DFT results

[r2SCAN] Sr2YGaS5 in Cmc21, (100) surface, ending in Sr2YGaS5 over Sr2YGaS5: outward displacement of the outermost Sr atoms relative to the slab centre = -0.25 angstrom, outward displacement of the outermost Ga atoms relative to the slab centre = -0.42 angstrom, outward displacement of the outermost Y atoms relative to the slab centre = -0.26 angstrom
[r2SCAN] Ga2GeO4F2 in Pnma, for T = 600 K: phononic part of the thermal conductivity for heat flow along the crystallographic a axis = 5.9 W/m-K, κ_L,b = 5.8 W/m-K, κ_L along c = 5.8 W/m-K
[r2SCAN+U] Rb3Li2UBr9 in P-3m1: U-projected spin moment magnitude from a calculation with spin-orbit coupling = 1.84 Bohr magnetons, total spin magnetic moment with spin-orbit coupling = 1.90 μB per formula unit
[r2SCAN] Rh6In2N in Fm-3m: partial DOS of Rh 4d states at E_F per eV and Rh atom = 0.97, partial DOS of In 5s states at E_F per eV and In atom = 0.092, partial DOS of In 5p states at E_F per eV and In atom = 0.087, partial DOS of N 2p states at E_F per eV and N atom = 0.12
[HSE06] La4Co3O9 in Pnma: max abs(m) in Co atomic spheres = 2.52 Bohr magnetons
[r2SCAN+rVV10 with HSE06 band edges] rhombohedral B6P(10-11) with a cubic RuAl(110) overlayer, fit 2 (remark: this method failed a lab check: a barrier's change between two metals on one substrate): electron injection barrier = 1.50 eV, hole injection barrier = 1.70 eV
[r2SCAN] Sr8NiMn2N8 in C2/m: mean atoms-in-molecules (AIM) charge on Sr = 1.44 e, mean atoms-in-molecules (AIM) charge on Ni = 0.05 e, mean atoms-in-molecules (AIM) charge on Mn = 0.83 e, mean atoms-in-molecules (AIM) charge on N = -1.65 e
[r2SCAN] Sr2Ag3In in Cm: bulk resistivity times mean free path along the axis where the product is largest = 28.1 ×10⁻¹⁶ Ω m²
[PBEsol] Ru2GaAl in P4/mmm, lattice fixed to that of Co2GaAl: product of resistivity and electron mean free path in the ab plane = 5.374 10⁻¹⁶ Ω m², ρλ product along [001] = 5.402 10⁻¹⁶ Ω m²
[r2SCAN] BaPt5Ge3 in Cmcm: V_zz at the Ba nucleus = 3.60 ×10²¹ V/m², EFG asymmetry parameter η at the Ba site = 0.86, magnitude of the Ba quadrupole coupling constant = 20.5 MHz, highest zero-field quadrupole resonance frequency of the Ba nuclei = 11.5 MHz
[r2SCAN] U2Mo in Fmmm: partial DOS of U 6d states at E_F per eV and U atom = 0.26, partial DOS of U 5f states at E_F per eV and U atom = 1.70, partial DOS of Mo 4d states at E_F per eV and Mo atom = 0.49
[HSE06+D3] C3H12GaN in R3m, P = 8 GPa: lattice parameter a = 8.226 angstrom, cell parameter along the c axis = 5.905 angstrom, density ρ = 1.898 g/cm³, average nearest-neighbor distance = 1.213 angstrom, shortest H–neighbor distance in the first coordination shell = 1.086 angstrom, longest H bond length in the first coordination shell = 1.531 angstrom; vs experiment: C3H12GaN (R3m) at ambient pressure: a = 9.297, c = 6.665 Å (150 K, diffraction)
[r2SCAN] NbP2S8 in P-4n2: wavenumber ν̃ of the most intense IR line = 458 1/cm, maximum IR mode intensity = 781 km/mol, infrared intensity sum = 3123 km/mol, highest polar LO phonon frequency = 655 1/cm
[r2SCAN] Mg2IrGe2 in P4/mbm: number of 5d electrons per iridium atom in filled states = 8.3, occupied Ir 5d band centre relative to E_F = -2.69 eV, number of 4s electrons per germanium atom in filled states = 1.5, occupied Ge 4s band centre relative to E_F = -9.23 eV, number of 4p electrons per germanium atom in filled states = 3.5, occupied Ge 4p band centre relative to E_F = -3.57 eV
[r2SCAN] BaYO(BO3) in Ama2: density ρ = 4.91 g/cm³, signed distance to the hull of all other phases (positive above) = 18 meV per atom, atomization energy per atom = 6.70 eV/atom
[r2SCAN+rVV10] C15H12ClN3O5 in P21: minimum C–Cl interatomic distance = 1.74 angstrom
[r2SCAN+U] La2FeSnO6 in R-3: splitting between the top valence band and the next same-spin band = 0.90 eV
[r2SCAN+rVV10 and r2SCAN] silicon diselenide (SiSe2) in I4/mcm: wavenumber ν̃ of the most intense IR line = 382 1/cm, maximum IR mode intensity = 785 km/mol, infrared intensity sum = 958 km/mol, highest polar LO phonon frequency = 468 1/cm
[r2SCAN] Ca3ZnAl4O10 in Pca21: atomic volume = 12.7 Å^3/atom
[r2SCAN] Ca3Al in P63/m: total magnetic moment per atom = 0.00 μB per atom
[HSE06] CuAu-I ordered InGaAs2 in P-4m2, Si replacing In (Si_In), ordered arrangement of the alloy atoms: total magnetic moment in charge state +1 = 0 Bohr magnetons
[r2SCAN+rVV10] NaMn2GaSe4 in Pmn21: total magnetic moment per atom = 0.00 μB per atom
[r2SCAN] Y4ScSe5 in I4/mmm: daylight transmittance of a 10 nm film = 76 %, spectral width of the indefinite-permittivity range = 0.00 eV, avg. Im ε_inter for λ from 800 to 2500 nm = 7.2
[r2SCAN+rVV10] K2MgSnBr6 in P21/c: bromine 4p band centre (filled states only, valence band top at zero) = -1.99 eV
[rVV10] TlAu3O6 in C2/m, two-dimensional (2D) nanosheet, number of layers: 1: surface ionization energy = 6.75 eV
[r2SCAN] Hf4Nb2Al3C3 in C2/c: theoretical E_g (with SOC) = 0.00 eV
[PBEsol] Cu2InBi2 in P21/m (remark: doubtful): electronic density of states near the Fermi level (within about 0.2 eV) = 0.372 states/eV per atom
[r2SCAN+rVV10] Eu(NH3)2(BH4)2 in Pbcn: exfoliation energy per unit area = 18.0 meV Å⁻², exfoliation energy per atom = 25 meV per atom, ionisation energy of the monolayer = 1.81 eV, monolayer electron affinity = 0.73 eV, net magnetisation M of the isolated layer = 7 μB per formula unit
[r2SCAN] TbCu2In in Fm-3m: formation energy = -0.38 eV/atom
[r2SCAN] K2AgAuH6 in I4/mmm: number of 1s electrons per hydrogen atom in filled states = 1.3, hydrogen 1s band centre (filled states only, valence band top at zero) = -3.92 eV
[r2SCAN] ReSi23O48 in P1: density ρ = 1.58 g/cm³, signed distance to the hull of all other phases (positive above) = 73 meV per atom, atomization energy per atom = 6.38 eV/atom
[r2SCAN] Sr2CoAuN in P4/mmm, (001) surface, ending in half a plane of CoAu over Sr2N: surface energy γ = 1.11 J m⁻²